DFT results

r2SCAN+U gives VRhO4 (I41md, tetragonal) a theoretical E_gap of 0.39 eV.
HSE06 predicts that ordered Mg0.25Cd0.75Se (P-43m, cubic) has a theoretical E_gap of 2.04 eV.
HSE06 gives C24H16N2 (P-1, triclinic) a theoretical E_gap of 2.24 eV.
HSE06 with spin-orbit coupling predicts that PbO2 (Pa-3, cubic) has a theoretical E_gap of 1.64 eV. When PbO2 (β, P42/mnm) is measured, the optical gap is 1.7 eV.
G0W0 with spin-orbit coupling predicts that ullmannite-type IrBiS has a theoretical E_gap of 1.08 eV.
r2SCAN+rVV10 predicts that UAc2Cs2Se6 (C2/m, monoclinic) has a theoretical E_gap of 0.83 eV.
evGW@r2SCAN gives PtBaSe6 (P-1, triclinic) a theoretical E_gap of 2.23 eV.
r2SCAN+rVV10 predicts that Heusler SnTiPd2 (Fm-3m, cubic) has a theoretical E_gap of 0.00 eV.
HSE06 gives Ca3GeBr8 (R-3m) a theoretical E_gap of 4.06 eV.
r2SCAN predicts that Pb4CmF11 (R3m, rhombohedral) has a theoretical E_gap of 4.74 eV.
HSE06 gives MnTl3Br6 (P-1, triclinic) a theoretical E_gap of 0.49 eV.
HSE06 gives SrAcAl3O7 (Cmm2) a theoretical E_gap of 5.78 eV.
r2SCAN gives GaNiSc (P-62m, hexagonal) (+1.5% uniaxial strain parallel to [1-100]) a theoretical E_gap of 0.00 eV.
PBEsol gives OsK2Br6 (Fm-3m, cubic) (+2% strain along [111], no Poisson relaxation) a theoretical E_gap of 0.00 eV.
WC gives PdAuSrSi2 (I-4m2, tetragonal) a theoretical E_gap of 0.00 eV.
sX-LDA gives AlSb (P42/mnm) a theoretical E_gap of 1.05 eV. In the lab, AlSb (F-43m) shows a band gap of 1.6 eV.
HSE06 predicts that CuBiRbBr6 (P1, triclinic) has a theoretical E_gap of 1.85 eV.
r2SCAN+rVV10 predicts that C20H6F12O12S4 (P-1, triclinic) has a theoretical E_gap of 2.53 eV.
HSE06 predicts that GaFeMn2 (F-43m, cubic) has a theoretical E_gap of 0.00 eV.
r2SCAN+U predicts that paramontroseite VO2 has a theoretical E_gap of 0.00 eV. Experiment gives VO2 (phase not stated) a band gap of 0.67 eV (semiconducting state, below transition).
r2SCAN predicts that pekovite (SrSi2B2O8) has a theoretical E_gap of 6.27 eV.
vdW-DF3-opt1 predicts that CuCo4Se8 (F-43m, cubic) (+2.4% strain along [001], no Poisson relaxation) has a theoretical E_gap of 0.00 eV.
GW (G0W0@r2SCAN) gives Mo4BiAgO14 (I4, tetragonal) a theoretical E_gap of 4.61 eV.
r2SCAN+rVV10 predicts that BaSbF5 (P4/nmm, tetragonal) has a theoretical E_gap of 5.41 eV.
HSE06 predicts that Ba3SrRu2O9 (C2/c) has a theoretical E_gap of 2.81 eV.
HSE06 predicts that a randomly mixed alloy of Zn0.5Ni0.5CO3 (R-3c, rhombohedral) has a theoretical E_gap of 5.27 eV.
HSE06 gives TbH3 (Pmmn) (remark: 4f levels left out) a theoretical E_gap of 1.47 eV.
r2SCAN+rVV10 gives Sr2PAt (R-3m) a theoretical E_gap of 1.94 eV.
optPBE-vdW predicts that Cr3Ru (Immm) has a theoretical E_gap of 0.00 eV. In the lab, Cr3Ru (Cr3Si type, Pm-3n) shows a band gap of 0 eV (a metal, no gap).
rVV10 gives C6H5I2N (P212121, orthorhombic) ((010) in-plane biaxial strain of +1%) a theoretical E_gap of 2.56 eV.
HSE06 predicts that Li2BaSiO4 (I-42m) has a theoretical E_gap of 6.42 eV.
G0W0@r2SCAN gives tetragonal WPbO4 (geometry optimized with r2SCAN) a theoretical E_gap of 5.09 eV. In experiments on it, the band gap is 3.9 eV (scheelite).